DFT results

compound & symmetry & case & theory & result & experimental value \\
\hline
Cu₂MnAl Heusler alloy & Fm-3m, No. 225 & - & LDA & spin contribution to the Mn magnetic moment 3.03 μB & ordered moment = 3.7 μB (for Mn, 77 K, neutron diffraction) \\
Zr₃Ti₂Cu₃ & Immm, No. 71 & - & r2SCAN & ωp 2.94 eV; root mean square (RMS) electron velocity on the Fermi surface 2.57 ×10⁵ m/s; ρλ 15.7 ×10⁻¹⁶ Ω m²; ħω_p,min 2.15 eV; ħω_p (max) 3.51 eV; ρλ product along the best axis 11.7 ×10⁻¹⁶ Ω m² & - \\
BaYAgSe3 & P21/m & - & r2SCAN+rVV10 & stiffness coefficient c46 -0.4 GPa & - \\
VMnIrNi & Pmmm & - & PBEsol+DMFT & long-time d-shell moment in the paramagnet (maximum over sites) 2.248 μB; max. instantaneous d moment 2.875 μB & - \\
Pd4CuIn & C2/m & (110) surface, 10.4 Å film & r2SCAN+rVV10 & surface energy σ 1.97 J/m² & - \\
C₈H₈Cl₂O₆ & P2₁/c, No. 14 & - & r2SCAN+rVV10 shifted to the HSE06 gap & long-wavelength limit of the optical refractive index n∞ 1.77; high-frequency dielectric constant ε∞ 3.14; RI at 589 nm 1.82; optical birefringence (λ → ∞) 0.356; double refraction for 589 nm light 0.409; Abbe coefficient 19 & - \\
Hf₄PN₃ & P6₃/mmc, No. 194 & - & r2SCAN & ΔHf -1.70 eV atom⁻¹ & - \\
(100)-oriented CoZr₂S₄ surface & Cm, No. 8 & 4 S termination above 4 Zr, 4 S and Co, from the bulk band edges & HSE06 & E_vac − E_CBM 5.37 eV & - \\